At the DFT (r2SCAN) level, Ba₂Cu₂Cm₂Ti₂O₁₁ [P4/mmm] shows a distance to the next valence band of its spin of 0.10 eV.
According to DFT (r2SCAN), Na2Cr2SnS6 [C2/m] has a mean spins with what they induce (Cr) of 3 μB.
At the r2SCAN+rVV10 level, amorphous gallium-silicon-selenium (10 at.% Ga, 28 at.% Si and 62 at.% Se) (remark: a learned potential made the glass) shows a density of 3.61 g/cm³.
At the DFT (LDA) level, FeAu4PdSb [P4/mmm] (remark: not the ground state; doubtful: it includes the strain energy of another functional's geometry) shows a formation energy of 0.18 eV/atom.
According to DFT (r2SCAN), CaO [P6₃/mmc] has a hole mass (in the ab plane) of 3.0 m_e and a hole mass (along c) of 0.53 m_e.
According to DFT (LDA), YSc4AlN6 [P-3m1] (remark: without LO-TO splitting) has a highest zone-center phonon frequency of 675 cm-1.
At the PET-OMat-S (machine-learned potential) level, BeZnGe2N4 [I-4] shows an elastic constant C44 of 154.4 GPa, a Poisson's ratio (Hill average) of 0.229, a longitudinal speed of sound in a polycrystal of 7.736 km/s, a transverse speed of sound in a polycrystal of 4.587 km/s and an elastic Debye temperature of 690.1 K.
According to DFT (r2SCAN), the 119Sn Mössbauer spectrum of Au2PdSn [F-43m] has an isomer shift against CaSnO3 or SnO2 (Sn) of 2.06 mm/s and a quadrupole splitting (Sn) of 0.00 mm/s.
At the r2SCAN+D3(BJ) level, ScBrCl₂ [P1] shows a density of 2.962 g/cm³, a mean distance to the nearest neighbour of 2.526 Å, a lattice constant a of 6.426 Å, a lattice constant b of 6.446 Å, a lattice constant c of 7.024 Å and a mean distance from Br to its 2 nearest neighbours of 2.637 Å.
According to DFT (r2SCAN), Mg₂PdIn₅ [Cmcm] has a resistivity times mean free path along worst axis of 25.5 ×10⁻¹⁶ Ω m².
According to r2SCAN+rVV10, the NiAl(110) (Pm3̄m)/MgMoN₂(0001) (P6₃/mmc) interface, lattice match 2 has a shortest distance across of 2.52 Å and an interface dipole of 1.45 eV.
At the DFT (r2SCAN) level, MgPtZn₁₁ [C2/m] shows a permittivity at 633 nm (ε1) of -21 and a permittivity at 633 nm (ε2) of 27.
According to r2SCAN with HSE06 band edges, TiCu2Al on InGaAs2(110) (remark: this method failed its lab check) has an electron barrier of -0.35 eV and a hole barrier of 0.87 eV.
According to DFT (r2SCAN), BaIn₆Ga₂ [P4/mmm] has a width of hyperbolic range of 0.00 eV and a mean interband ε2 from 800 to 2500 nm of 70.
At the rev-vdW-DF2 level, TaSn₂PtS₈ [P2/m] shows a formation energy of -0.59 eV/atom.
According to revPBE, NdGaO3 [Pnma] (remark: the highest polar mode's) has a TO phonon at Γ of 532 cm⁻¹.
At the DFT (r2SCAN) level, LaY₄Pd₅ [P4/mmm] shows a plasma frequency of 5.03 eV, a rms Fermi velocity of 5.88 ×10⁵ m/s, a resistivity times mean free path of 12.0 ×10⁻¹⁶ Ω m², a lowest plasma frequency of 3.88 eV, a highest plasma frequency of 5.52 eV and a resistivity times mean free path along best axis of 10.0 ×10⁻¹⁶ Ω m².
According to r2SCAN+rVV10, the BaO₂(001) (I4/mmm)/MgIn₂S₄(100) (Fd3̄m) interface has a work of separation of 0.324 J/m², a shortest distance across of 2.34 Å and an interface dipole of -1.21 eV.
At the DFT (r2SCAN) level, La₄Pt₅Au₂ [P2/m] shows an elastic constant (C44) of 31.6 GPa, an elastic constant (C55) of 25.4 GPa, an elastic constant (C66) of 19.1 GPa, an elastic constant (C15) of -20.4 GPa, an elastic constant (C25) of 2.2 GPa and an elastic constant (C35) of -7.3 GPa.
At the DFT (r2SCAN) level, Sc₂Ti₄Zn₃N₃ [C2/c] shows a mean Bader charge (Sc) of 1.60 e, a mean Bader charge (Ti) of 1.42 e, a mean Bader charge (Zn) of -1.04 e and a mean Bader charge (N) of -1.92 e.
According to r2SCAN+U, tetragonal perovskite SrCrO₃ has a net magnetic moment of 0.00 μB/atom.
At the DFT (r2SCAN) level, ordered Ta₀.₅Nb₀.₅Ni [P4/mmm] shows a formation energy of -0.13 eV/atom.
At the DFT (r2SCAN) level, La₃Au₂Ga₃ [Cmcm] shows a width of hyperbolic range of 0.00 eV and a mean interband ε2 from 800 to 2500 nm of 36.
According to DFT (r2SCAN), TbCo₂Si₂ [I4/mmm] has an elastic constant (C11) of 287 GPa, an elastic constant (C12) of 101 GPa, an elastic constant (C13) of 101 GPa, an elastic constant (C33) of 245 GPa, an elastic constant (C44) of 125 GPa and an elastic constant (C66) of 133 GPa.
According to r2SCAN with spin–orbit coupling, holes in La₂SiO₄(CO₃) [P1̄] has a Seebeck coefficient at 300 K (doping 1e+18 per cm³) of 635 μV/K, a Seebeck coefficient at 300 K (doping 1e+19 per cm³) of 438 μV/K, a Seebeck coefficient at 300 K (doping 1e+20 per cm³) of 245 μV/K and a Seebeck coefficient at 300 K (doping 1e+21 per cm³) of 86 μV/K.
According to Boltzmann equation in PET-MAD, on a structure that the potential relaxed and DFT didn't, CaFe2O4-type SrIn₂O₄ (temperature: 300) has a mean lattice thermal conductivity at 300 K by the Boltzmann equation in a learned potential of 7.26 W/(m K), a lattice thermal conductivity in its best direction at 300 K by the Boltzmann equation in a learned potential of 11.25 W/(m K), a lattice thermal conductivity in its worst direction at 300 K by the Boltzmann equation in a learned potential of 5.18 W/(m K), a ratio of the best direction's lattice thermal conductivity to the worst's at 300 K by the Boltzmann equation in a learned potential of 2.17, a mean lattice thermal conductivity with one isotope of each element at 300 K by the Boltzmann equation in a learned potential of 7.27 W/(m K) and a mean width of the phonons, as a share of their frequency, at 300 K by the Boltzmann equation in a learned potential of 1.96 %.
At the r2SCAN+U level, PtCrSbO₆ [P4₂nm] (temp. 300 K) shows a lattice thermal conductivity within one 100 nm grain (a) of 15 W/(m K), a lattice thermal conductivity within one 100 nm grain (b) of 15 W/(m K) and a lattice thermal conductivity within one 100 nm grain (c) of 18 W/(m K).
According to hybrid DFT (HSE06), rock-salt HfN [Fm-3m] (-2.4% uniaxial strain along [111]) has a volume of 11.4 Å³/atom. In experiments on unstrained HfN (Fm-3m), the volume is 11.53 Å³/atom (diffraction).
According to DFT (r2SCAN), MgPtZn₂ [I4/mmm] has a shear modulus of 52.3 GPa, a Young's modulus of 138 GPa, a Poisson ratio of 0.32, a density of 9.90 g/cm³, a hydrostatic bulk modulus of 125 GPa and a universal anisotropy index of 2.4.
At the DD-RSH-CAM level, Te vacancy in AgZn2AlTe4 [I-42m] shows a transition level above valence band (+2/0) of 0.69 eV, a transition level below conduction band (+2/0) of 1.82 eV, a transition level above valence band (0/-1) of 1.80 eV, a transition level below conduction band (0/-1) of 0.70 eV, a transition level above valence band (-1/-2) of 1.84 eV and a transition level below conduction band (-1/-2) of 0.66 eV.
According to DFT-PBEsol, SrCoO₆Br [P312] (same cell size and shape as SrCoO₆I) has a lowest optical phonon at the zone centre (negative if imaginary) of 113.1 cm⁻¹.
At the DFT (r2SCAN) level, ScZr₂Sb [Cmcm] shows a resistivity times mean free path along worst axis of 28.7 ×10⁻¹⁶ Ω m².